Simulation summary

| formula | space group | system | expt. | theory | remark | result |
|---|---|---|---|---|---|---|
| P6$_3$/mmc Hf(0001) on top of P6$_3$/mmc MoSe$_2$(0001) | - | - | - | r2SCAN+rVV10 | this method failed a lab check: work of separation | work of separation 2.26 J/m² |
| CsTa(PO4)2 | #12 | - | - | r2SCAN+rVV10, harmonic | - | lowest optical phonon at Γ (negative if imaginary) by r2SCAN 53 cm⁻¹; highest phonon at Γ without the LO shift by r2SCAN 1291 cm⁻¹; lowest phonon among the waves that double the cell (negative if imaginary) by r2SCAN 29 cm⁻¹; most imaginary phonon (negative, or 0 if there is none) by r2SCAN 0 cm⁻¹; top of the phonon spectrum by r2SCAN 1292 cm⁻¹; mean phonon frequency by r2SCAN 466 cm⁻¹ |
| Fr$_2$FeF$_6$ | No. 139 | - | - | r2SCAN+U | - | magnetisation 0.24 T |
| RbSr$_3$ZnPAs$_2$ | No. 25 | - | - | HSE06 | - | formation energy -0.7 eV/atom |
| AlPO4 | Imma | - | - | HSE06 | - | computed least direct gap 7.19 eV |
| Ni$_7$AlAs$_2$ | No. 139 | - | - | r2SCAN | - | interband ε2 (3 eV) 9.4; interband ε2 (5 eV) 6.2 |
| NiPdS$_4$ | No. 15 | - | - | r2SCAN+rVV10 | - | vibrational free energy (50 K) 46 meV/atom; vibrational free energy (100 K) 43 meV/atom; vibrational free energy (200 K) 29 meV/atom; vibrational free energy (298 K) 6 meV/atom; vibrational free energy (600 K) -105 meV/atom; vibrational free energy (1000 K) -311 meV/atom |
| γ′-GaSe | No. 166 | 300 K | GaSe (P-6m2): thermal conductivity = 16.2 W/(m K) (single crystal, in the basal plane, 300 K, read from curves of Guseinov & Rasulov 1966) | r2SCAN+rVV10 | - | lattice thermal conductivity 15 W/(m K); isotopically pure lattice thermal conductivity 16 W/(m K); lattice thermal conductivity in 100 nm grains 7.2 W/(m K); lattice thermal diffusivity 9.6 mm²/s; isochoric heat capacity 1.58 MJ/(m³ K); heat capacity weighted anharmonic linewidth percent of frequency 0.68 |
| Ca$_2$Co$_{11}$O$_{22}$ | No. 2 | - | - | r2SCAN+U | - | volume 12 Å³/atom |
| R-3m HgIn(10-14) on P63cm YInO3(11-20) | - | - | - | r2SCAN+rVV10 | this method failed a lab check: work of separation | work of separation 0.96 J/m² |
| NbIrCuIn | No. 216 | - | - | r2SCAN | - | mean Bader charge (Nb) 1.28 e; mean Bader charge (Ir) -1.58 e; mean Bader charge (Cu) -0.16 e; mean Bader charge (In) 0.46 e |
| Cu$_3$AgIn | No. 12 | - | - | r2SCAN | - | colour CIELAB (L*) 87; colour CIELAB (a*) 5; colour CIELAB (b*) 8; colour CIELAB (C*) 9 |
| Rb$_2$InLuS$_4$ | No. 10 | keeping the Rb$_2$InScS$_4$ lattice | - | HSE06 | - | computed band gap 2.5 eV |
| Hg$_2$SnCl$_6$ | No. 15 | - | - | r2SCAN+rVV10 | - | nearest neighbours (Hg–Cl) 2.29 Å; nearest neighbours (Sn–Cl) 2.61 Å |
| MgHgSeS | R3m | interstitial Br | - | r2SCAN+rVV10, against HSE06's band edges | - | defect's donor level, below the conduction-band bottom 0.26 eV; defect's acceptor level, above the valence-band top 0.98 eV; defect's deepest level, from the nearer band edge 0.26 eV |
| Heusler Co$_2$NbSn | - | - | - | r2SCAN | - | shear modulus 86 GPa; Young's modulus 223 GPa |
| Ho$_4$NiB$_{14}$ | No. 128 | - | - | r2SCAN | - | mean Bader basin volume (Ho) 13.8 Å³; mean Bader basin volume (Ni) 10.3 Å³; mean Bader basin volume (B) 9.1 Å³ |
| Ti$_3$V$_2$Ge$_3$ | No. 193 | - | - | r2SCAN | - | net magnetic moment 0.0 μB/atom |
| scheelite-type SrWO$_4$ | - | 300 K | - | r2SCAN | - | cubic forces at classical thermal displacements percent of harmonic 14; four phonon percent of heat carrying phonons scattering 6; tunnelling percent of conductivity 8 |
| marcasite-type OsAs$_2$ | - | - | - | HSE06+D3 | - | formation energy -0.4 eV/atom |
| Ti$_2$MoAu | No. 123 | - | - | r2SCAN | metallic, and in good metals electrons carry most of the heat | electronic thermal conductivity by Wiedemann Franz at 300 K 25 W/(m K); bulk over shear modulus 3.67; longitudinal sound speed 4.82 km/s; transverse sound speed 2.16 km/s; mean sound speed 2.43 km/s; Debye temperature 286 K; minimum lattice thermal conductivity 0.79 W/(m K) |
| K$_2$TiF$_6$ | No. 164 | p-type carriers | - | r2SCAN+SOC | The holes are so heavy that they may hop rather than move in bands, which the calculation assumes | highest power factor over relaxation time (300 K) 16 ×10¹⁰ W/(m K² s); highest power factor over relaxation time (600 K) 18 ×10¹⁰ W/(m K² s); highest power factor over relaxation time (900 K) 19 ×10¹⁰ W/(m K² s) |
| NaBi2OsO6 | R3 | - | - | r2SCAN shifted to the HSE06 gap | - | refractive index at long wavelengths 2.53; electronic permittivity 6.39; refractive index at 589 nm 2.92; birefringence at long wavelengths 0.152; birefringence at 589 nm 0.352; onset of direct absorption at 1 per μm 2.24 eV |
| P4$_1$2$_1$2 MgAs$_4$(100) on top of Pnma YScO$_3$(100) | - | - | - | r2SCAN+rVV10 | - | work of separation 0.81 J/m²; shortest distance across 2.05 Å; interface dipole 0.42 eV |
| CrIr$_3$ | No. 221 | [111] axis strained uniaxially by +2% | unstrained CrIr3 (α', ordered Cu3Au type, Pm-3m): a = 3.801 Å | r2SCAN | - | lattice constant a 3.824 Å; density 18.68 g/cm³; mean distance to the nearest neighbour 2.683 Å; shortest distance from Cr to its first shell of neighbours 2.683 Å; longest distance from Cr to its first shell of neighbours 2.725 Å; mean transverse strain -0.301 % |
| NaAc2OsO6 | P21/c | - | - | HSE06 | - | computed least direct gap 2.56 eV |
| Rb$_2$K(CO$_3$)F | No. 5 | - | - | HSE06 | - | computed band gap 5.5 eV |
| CaWO4 | C2/m | (001) surface | - | r2SCAN | - | surface energy 0.4 J/m2 |
| zircon-type ScVO$_4$ | - | [001] axis strained uniaxially by -3.6% | unstrained ScVO4 (I41/amd): volume = 11.72 Å³/atom (diffraction) | vdW-DF3-opt2 | - | volume 12 Å³/atom |
| SrCaSn$_2$P$_2$ | No. 99 | - | - | r2SCAN+rVV10 | - | nearest neighbours (Sn–P) 2.45 Å; nearest neighbours (Ca–P) 2.92 Å; nearest neighbours (Sr–P) 3.00 Å |
| Tl$_3$OI | No. 194 | - | - | r2SCAN+rVV10 | - | nearest neighbours (Tl–O) 2.55 Å; nearest neighbours (Tl–I) 3.59 Å |
| Al$_3$O$_3$N | No. 166 | F$_\text{O}$ center, growth conditions giving the lowest defect formation energy | - | r2SCAN with HSE06 band edges | further charges may be stable | formation energy with Fermi level at valence band top (charge +1) -2.34 eV; formation energy with Fermi level at valence band top (charge -1) 9.00 eV |